Computed values

## barium thiosilicate (Ama2, no. 40)
r²SCAN results
density: 3.57 g/cm³
energy above competing phases: 62 meV/atom
cohesive energy: 4.77 eV/atom
expt.: Ba2SiS4 (orthorhombic, Pnma): density = 3.936 g/cm³ (single crystal, X-ray density)

## elpasolite Cs2NaUCl6
r2SCAN+rVV10 results
density: 3.85 g/cm³
energy above competing phases: -27 meV/atom
cohesive energy: 3.99 eV/atom

## Eu2Zn2Sb2O (P-4m2, no. 115)
GGA-PBE results
calculated band gap: 0.00 eV

## Al5P2As2Sb (Imm2, no. 44), neutral antisite antimony on the aluminum sublattice (next to 4 As), 30-site supercell
r²SCAN results
mean outward shift of the defect site's first shell of neighbours: 0.291 Å
largest shift of a host atom: 0.325 Å

## CsKCd3O4 (Cm, no. 8)
r²SCAN results
density: 5.58 g/cm³
energy above competing phases: 32 meV/atom
cohesive energy: 3.03 eV/atom

## BaSrPb (Pmc2_1, no. 26)
r2SCAN+rVV10 results
formation energy: -0.73 eV/atom

## NbTaMo2 (Cmmm)
PET-OMat-S (machine-learned potential) results
formation energy: -0.08 eV/atom

## CoPdBeAl (P4mm, no. 99)
r²SCAN results
density: 7.36 g/cm³
cohesive energy: 4.60 eV/atom
states at Fermi level: 0.244 per eV per atom

## Eu3Si2Se6 (C2/m, no. 12)
r2SCAN+rVV10 results
volume: 29.5 Å³/atom

## tetradymite-type Sb2SeTe2, 2D sheet, 1-layer
PBE+D3(BJ) results
cleavage energy: 0.45 J/m2

## AlB2-type niobium diboride, +2% biaxial strain in (11-20), no Poisson relaxation
CHGNet 0.3.0 (machine-learned potential) results
remark: without LO-TO splitting
highest zone-center phonon: 466 cm-1

## Cr2BC (Cmcm)
r²SCAN results
largest atomic moment: 1.58 μB
magnetisation: 0.43 T
size of the spin polarisation at Fermi level: 25 %
lead of parallel spins over the best other order: 0.0 meV per magnetic atom

## Co2IrH5 (P1, no. 1)
r²SCAN results
density: 8.36 g/cm³
cohesive energy: 3.33 eV/atom
states at Fermi level: 0.132 per eV per atom

## Ta3BN (Pnma, no. 62)
GGA-PBEsol results
rise of pressure for each kelvin at fixed volume and 300 K by PBEsol: 4.55 MPa/K

## MoSi2-type Ti2Pd (I4/mmm)
phonons alone in r2SCAN, at 300 K results
mean free path of electrons at 300 K: 7.8 nm

## Li3AlS3 (P1, no. 1)
r2SCAN+rVV10 results
density: 1.89 g/cm³
cohesive energy: 4.01 eV/atom

## antifluorite sodium telluride, uniaxial strain ε = +0.8% along [110]
SCAN results
calculated smallest direct gap: 2.618 eV

## molybdenum dinitride (P-6m2, no. 187), (10-12) surface plane
r2SCAN+rVV10 results
remark: may be polar
surface energy: 2.83 J/m2

## cubic antiperovskite Ca3SbN
AFQMC on cohesion (with the RPA's size correction) results
cohesive energy by AFQMC: 3.82 eV per atom
share of the cohesive energy that comes from correlation: 44 %

## HoAu3 (Pmmn, no. 59)
r²SCAN results
volume: 19.5 Å³/atom
expt.: volume = 19.13 Å³/atom (diffraction)

## As2Te2Se (R-3m, no. 166), temperature: 600
scattering in proportion to the density of states in r2SCAN results
Seebeck coefficient without doping at 600 K, with scattering in proportion to the density of states: -31 μV/K

## PtF4 (Fdd2)
r2SCAN+rVV10 results
volume: 12.3 Å³/atom
expt.: volume = 12.71 Å³/atom (293 K, diffraction)

## Cd2ZnTeO6 (I41/acd)
r2SCAN+rVV10 results
calculated least direct gap: 1.37 eV

## NiGa2 (P-3m1, no. 164), in the NiAl2 lattice
GGA-PBE results
density of states within about 0.2 eV of the Fermi level: 0.419 states/eV per atom